When Ag3VO4 (C2/c) is measured, the volume is 14.55 Å³/atom (153 K, diffraction). At the HSE level, Ag3VO4 (silver orthovanadate) [Pnma] shows an atomic volume of 15.8 Å3/atom.
According to r²SCAN, Sn2AgPt [P-3m1] has a Pt 5d orbital occupancy per atom of 9.1, an EF-referenced center of mass of the occupied Pt 5d partial DOS of -3.72 eV, an Ag 4d orbital occupancy per atom of 9.8, an EF-referenced center of mass of the occupied Ag 4d partial DOS of -5.17 eV, a Sn 5s orbital occupancy per atom of 1.6 and an EF-referenced center of mass of the occupied Sn 5s partial DOS of -7.32 eV.
According to r2SCAN+rVV10 and r2SCAN, AsOF [P21] has a stiffness matrix element C46 of -5.1 GPa.
According to r2SCAN+rVV10, the NbBO4(100) (I41/amd)/CuInS2(101) (I-42d) interface has an ideal work of separation (W_sep) of 0.547 J m⁻², a closest atomic contact across the interface of 2.19 angstrom and an interface dipole (ID) of -0.0227 eV.
According to r2SCAN+rVV10, HoPmK2Te4 [P2/m] (remark: 4f levels left out) has a distance to the convex hull of 3 meV/atom, a theoretical density of 5.26 g/cm^3 and an E_form (SOC) of -1.644 eV atom⁻¹.
At the r2SCAN+rVV10 level, MgIn2Te4 (magnesium indium telluride) [I-4] shows an area-weighted mean surface energy from the Wulff construction of 0.51 J m⁻², a dominant facet family's share of the equilibrium crystal shape (ECS) area of 36 %, a flatness of the Wulff construction of 1, a degree of elongation of the equilibrium particle shape of 1.06, a sphericity Ψ of the equilibrium particle shape of 0.96 and an E_form (5 nm NP) of -0.467 eV atom⁻¹.
Measurements on Zn2SbN3 (alloy, P63mc) find a band gap of 1.55 eV (film, 4.25 K, near-band-edge photoluminescence). At the HSE level, wurtzite-derived zinc antimony nitride shows a computed band-gap energy of 1.61 eV.
At the r2SCAN+U and HSE06 level, huntite-type lanthanum iron borate shows a maximum TSM electromechanical coupling k² of 15.8 %, a thin-film piezo coefficient e31f (max.) of 1.97 C/m2 and a highest piezoelectric harvester figure of merit of 29.6 GPa.
At the HSE level, K2Ca2SbBi [P4mm] shows an elastic stiffness c33 of 31.13 GPa, an elastic stiffness c44 of 6.55 GPa, a νH of 0.279, a vL (polycrystal) of 3.067 km/s, a shear sound speed (polycrystalline) of 1.700 km/s and an elastic Debye temperature θD of 164.6 K.
At the r2SCAN+rVV10 level, Bi3Te4 [C2/m] shows a ratio of absorption cross-section to particle volume for a small sphere suspended in water at wavelengths of 400 to 700 nm of 10 μm²/μm³ and a ratio of absorption cross-section to particle volume for a small sphere suspended in water at wavelengths of 700 to 1350 nm of 2.4 μm²/μm³.
According to r2SCAN+rVV10 with HSE06 band edges, Ni on Cu's site in YCuTe2 [P3m1] (remark: further charges may be stable) has a ZPL (e⁻ capture at q = 0) of 0.72 eV, a dFC (electron capture, initial charge state 0) of 0.17 eV, an average phonon energy for electron capture in charge state 0 of 16 meV, a lower bound on the HR factor for electron capture at charge 0 of 10.9, a classical energy barrier to non-radiative electron capture by the defect in charge state 0 of 0.44 eV and an Eem (radiative e⁻ capture, initial charge 0) of 0.55 eV.
According to r²SCAN, CuBa2PO [P21/m] (remark: without LO-TO splitting) has a maximum zone-center phonon frequency (no LO-TO splitting) of 357 cm^-1.
At the r²SCAN level, Zr5Hf4 [I4/mmm] shows an atomic volume of 23.0 Å3/atom.
At the r²SCAN level, AlPt2Ca [Pmmn] (remark: metallic, and in good metals electrons carry most of the heat) shows a ratio of bulk modulus to shear modulus of 2.55, a longitudinal sound velocity vL of 3.40 km/s, a transverse acoustic velocity of 1.73 km/s, an average sound velocity of 1.93 km/s, a Debye temperature TD of 212 K and a glass limit of κ_lat of 0.51 W/mK.
At the r2SCAN+DMFT at 600 K with a fixed double counting, paramagnetic level, RhNbTa14 [Cmmm] shows a paramagnetic DMFT band gap of 0.0 eV, a DFT+DMFT mass enhancement factor of 1.01, a DMFT electronic specific heat coefficient per formula unit of 36.5 mJ/(mol K²), a largest DMFT instantaneous on-site magnetic moment (z component) of 1.69 μB and a largest long-time local moment (z component, paramagnetic DMFT) of 0.10 μB.
At the r2SCAN+rVV10 level, the Ni3B(001) (Pnma)/Ta5B6(010) (Cmmm) interface shows a closest atomic contact across the interface of 1.76 angstrom.